PBEsol+DMFT run on V6O (P-31m), on the lattice of Ti6O finished: electronic heat capacity coefficient γ = 56.686 mJ/(mol K²)
r2SCAN run on Al₁₆Rh₇Sc₆ (Fm-3m) finished: vibrational entropy (50 K) = 46 J/(mol K), vibrational entropy (100 K) = 197 J/(mol K), vibrational entropy (200 K) = 519 J/(mol K), vibrational entropy (298 K) = 763 J/(mol K), vibrational entropy (600 K) = 1238 J/(mol K), vibrational entropy (1000 K) = 1601 J/(mol K)
r2SCAN, harmonic, at constant volume run on AuBa₂LaO₆ (R-3), element: Au finished: harmonic heat capacity at 298 K by r2SCAN = 208 J/(mol K)
r2SCAN run on SrLaNi4Si2 (P-6m2) finished: energy above hull = 15 meV/atom, cohesive energy = 4.78 eV/atom, states at Fermi level = 0.59 per eV per atom, unenhanced Sommerfeld coefficient = 11.04 mJ/(mol K²), density = 6.01 g/cm³
r2SCAN run on InIrO₄ (P2₁/c) finished: vibrational entropy (50 K) = 7.2 J/(mol K), vibrational entropy (100 K) = 27.6 J/(mol K), vibrational entropy (200 K) = 72.6 J/(mol K), vibrational entropy (298 K) = 112.2 J/(mol K), vibrational entropy (600 K) = 200.4 J/(mol K), vibrational entropy (1000 K) = 273.0 J/(mol K)
r2SCAN+rVV10 run on amorphous Hf57Al24Mg19 oxide (remark: a learned potential made the glass) finished: vibrational entropy at 300 K = 2.18 k_B per atom, zero-point energy = 73.4 meV/atom
r2SCAN run on InPd₂Zn (P4/mmm) finished: energy above hull = 30 meV/atom, cohesive energy = 3.57 eV/atom, states at Fermi level = 0.38 per eV per atom, unenhanced Sommerfeld coefficient = 3.60 mJ/(mol K²), density = 10.41 g/cm³
r2SCAN run on CCr₂Ru (R3m) finished: energy above hull = 70 meV/atom, cohesive energy = 5.15 eV/atom, states at Fermi level = 0.73 per eV per atom, unenhanced Sommerfeld coefficient = 6.88 mJ/(mol K²), density = 8.40 g/cm³
r2SCAN run on BaTiGe2O7 (C2) finished: vibrational entropy (50 K) = 15 J/(mol K), vibrational entropy (100 K) = 55 J/(mol K), vibrational entropy (200 K) = 142 J/(mol K), vibrational entropy (298 K) = 217 J/(mol K), vibrational entropy (600 K) = 378 J/(mol K), vibrational entropy (1000 K) = 510 J/(mol K)
r2SCAN run on orthorhombic perovskite NbO₃Sr finished: isochoric heat capacity (50 K) = 19.0 J/(mol K), isochoric heat capacity (100 K) = 46.5 J/(mol K), isochoric heat capacity (200 K) = 83.0 J/(mol K), isochoric heat capacity (298 K) = 100.5 J/(mol K), isochoric heat capacity (600 K) = 117.5 J/(mol K), isochoric heat capacity (1000 K) = 122.0 J/(mol K)
r2SCAN run on Co₆Hf₂Mn (Fmmm) finished: energy above hull = 54 meV/atom, cohesive energy = 5.14 eV/atom, states at Fermi level = 0.63 per eV per atom, unenhanced Sommerfeld coefficient = 13.41 mJ/(mol K²), density = 10.73 g/cm³, formation energy with spin-orbit coupling = -0.223 eV/atom
r2SCAN run on Ce₅Cu₁₉P₁₂ (P31m) finished: energy above hull = 20 meV/atom, cohesive energy = 4.34 eV/atom, states at Fermi level = 0.48 per eV per atom, unenhanced Sommerfeld coefficient = 41.0 mJ/(mol K²), density = 6.95 g/cm³
r2SCAN run on LuNi₂Si₂ (I4/mmm) finished: energy above hull = 0.0 meV/atom, cohesive energy = 5.44 eV/atom, states at Fermi level = 0.60 per eV per atom, unenhanced Sommerfeld coefficient = 7.05 mJ/(mol K²), density = 8.12 g/cm³
r2SCAN run on BaP₂RhTi (I-4m2) finished: energy above hull = 20 meV/atom, cohesive energy = 5.02 eV/atom, states at Fermi level = 0.40 per eV per atom, unenhanced Sommerfeld coefficient = 4.65 mJ/(mol K²), density = 5.58 g/cm³
PET-OMAD-S (machine-learned potential) run on Ba2As (Fm-3m) finished: lowest optical phonon at the zone centre (negative if imaginary) = 94.96 cm⁻¹, mean linear thermal expansion coefficient at 300 K = 7.145 10⁻⁶/K, mean Grüneisen parameter at 300 K = 0.642, heat capacity at constant pressure at 300 K = 73.86 J/(mol K), entropy at 298.15 K = 143.07 J/(mol K)
r2SCAN, harmonic, at constant volume run on Cs₂Te₃ (Cmc2₁) finished: harmonic heat capacity at 298 K by r2SCAN = 123.0 J/(mol K)
r2SCAN run on CaTi3Bi4 (Fmmm) finished: energy above hull = 0.0 meV/atom, cohesive energy = 3.62 eV/atom, states at Fermi level = 0.34 per eV per atom, unenhanced Sommerfeld coefficient = 6.40 mJ/(mol K²), density = 8.68 g/cm³, formation energy with spin-orbit coupling = -0.426 eV/atom
r2SCAN run on ordered SrIn₂.₅Al₁.₅ (P-4m2) finished: energy above hull = 46 meV/atom, cohesive energy = 2.97 eV/atom, states at Fermi level = 0.21 per eV per atom, unenhanced Sommerfeld coefficient = 2.45 mJ/(mol K²), density = 5.23 g/cm³
r2SCAN run on AuO (C2/c) finished: isochoric heat capacity (50 K) = 12.6 J/(mol K), isochoric heat capacity (100 K) = 22.0 J/(mol K), isochoric heat capacity (200 K) = 33.4 J/(mol K), isochoric heat capacity (298 K) = 39.8 J/(mol K), isochoric heat capacity (600 K) = 46.8 J/(mol K), isochoric heat capacity (1000 K) = 48.8 J/(mol K)
r2SCAN run on AuCaO₆Pt₂ (Cmmm) finished: energy above hull = 58 meV/atom, cohesive energy = 4.48 eV/atom, states at Fermi level = 0.23 per eV per atom, unenhanced Sommerfeld coefficient = 5.4 mJ/(mol K²), density = 9.75 g/cm³, formation energy with spin-orbit coupling = -1.110 eV/atom
r2SCAN+rVV10 run on non-crystalline SiN₀.₃₁₆ (2.488 g/cc) (remark: a learned potential made the glass) finished: vibrational entropy at 300 K = 1.97 k_B per atom, zero-point energy = 77.5 meV/atom
r2SCAN run on LaO₁₂P₂STa (Cc) finished: vibrational entropy (50 K) = 36 J/(mol K), vibrational entropy (100 K) = 100 J/(mol K), vibrational entropy (200 K) = 221 J/(mol K), vibrational entropy (298 K) = 320 J/(mol K), vibrational entropy (600 K) = 546 J/(mol K), vibrational entropy (1000 K) = 743 J/(mol K)
PBEsol+DMFT run on As₂CaNi₂ (P4/nmm), biaxially strained by -4.5% in the (001) plane finished: electronic heat capacity coefficient γ = 9.175 mJ/(mol K²) [lab value: As2CaNi2 (I4/mmm): Sommerfeld coefficient 9.3 mJ/(mol K²) (from 2 to 10 K, from the heat capacity, on a single crystal)]
r2SCAN run on BaSnO₃ (barium tin oxide) (Cmcm) finished: lowest optical phonon at the zone centre (negative if imaginary) = 74.52 cm⁻¹, mean linear thermal expansion coefficient at 300 K = 8.309 10⁻⁶/K, mean Grüneisen parameter at 300 K = 1.425, heat capacity at constant pressure at 300 K = 103.75 J/(mol K), entropy at 298.15 K = 113.60 J/(mol K) [lab value: BaSnO3 (phase not stated): linear thermal expansion coefficient 9.3 10⁻⁶/K (mean coefficient, undoped, dilatometry)]